Simulation summary

When orthorhombic Tb3ReO7 in Amm2, orthorhombic is calculated with DFT-r2SCAN, the volume is 13.1 Å³/atom. Measurements on Tb3ReO7 (Cmcm) find a volume of 13.04 Å³/atom (diffraction).
When tetragonal CoRh4Pt in P4/mmm, tetragonal is calculated with DFT-r2SCAN, the volume is 13.6 Å³/atom.
When monoclinic Ba3Ag2P4 in C2/m, monoclinic is calculated with PET-OMat-S (machine-learned potential), the volume is 25.8 Å³/atom.
When monoclinic CsK2BAs2 in C2/c, monoclinic is calculated with r2SCAN+rVV10, the volume is 33.3 Å³/atom.
When tetragonal Ta2VRe2 in I4/mmm, tetragonal is calculated with DFT-r2SCAN, the volume is 15.6 Å³/atom.
When tetragonal Cu6InSn in P4/nmm, tetragonal (superlattice period 2 + 2) is calculated with DFT-HSE06, the volume is 14.4 Å³/atom.
We ran BEEF-vdW on orthorhombic LaYPdZn in Amm2, orthorhombic and found that its volume is 25.4 Å³/atom.
When tetragonal Rh2CdGe in P4/mmm, tetragonal is calculated with DFT-r2SCAN, the volume is 15.1 Å³/atom.
When α-La2S3 is calculated with SCAN, the volume is 25.1 Å³/atom. In the lab, La2S3 (Pnma) shows a volume of 25.78 Å³/atom (diffraction).
We ran DFT-r2SCAN on rhombohedral Y2MnAl3 in R-3m, rhombohedral and found that its volume is 20.1 Å³/atom.
We ran DFT-r2SCAN on tetragonal K2BaIrO4 in I-4m2, tetragonal and found that its volume is 17.7 Å³/atom.
When trigonal GaInAsSb in P3m1, trigonal is calculated with DFT-PBEsol, the volume is 28.4 Å³/atom.
When K2TlFeF6 in P21/c is calculated with r2SCAN+U, the volume is 17.3 Å³/atom.
When CsTlGeTe3 in P-1 is calculated with r2SCAN+rVV10, the volume is 38.8 Å³/atom.
When tetragonal SrLi2SiTe4 in I-42m, tetragonal (under biaxial strain of +2.4% in the (001) plane) is calculated with DFT-PBEsol, the volume is 29.6 Å³/atom.
When rhombohedral CaSiF6 in R-3, rhombohedral is calculated with PET-MAD-S 1.6 (machine-learned potential), the volume is 13.4 Å³/atom.
When cubic HfFeIrAl in F-43m, cubic is calculated with DFT-PBEsol, the volume is 14.3 Å³/atom.
When K3Nb3O6(BO3)2 in P31m is calculated with DFT-r2SCAN, the volume is 13.3 Å³/atom. In experiments on it, the volume is 13.16 Å³/atom (diffraction).
When orthorhombic Ba2Pd5Ga4 in Fmmm, orthorhombic is calculated with DFT-r2SCAN, the volume is 20.8 Å³/atom.
When monoclinic KMgCuS2 in P2/c, monoclinic (pressurized to 4.5 GPa) is calculated with HISS, the volume is 20.7 Å³/atom.
When rhombohedral La2ZnNiO6 in R-3, rhombohedral is calculated with r2SCAN+U, the volume is 11.5 Å³/atom.
When cubic Pt2In3Ga in Pn-3m, cubic is calculated with DFT-r2SCAN, the volume is 20.9 Å³/atom.
We ran DFT-r2SCAN on tetragonal Li8N2Se in I41md, tetragonal and found that its volume is 11.1 Å³/atom.
We ran DFT-r2SCAN on tetragonal Ta4Sb in I4/m, tetragonal and found that its volume is 18.6 Å³/atom.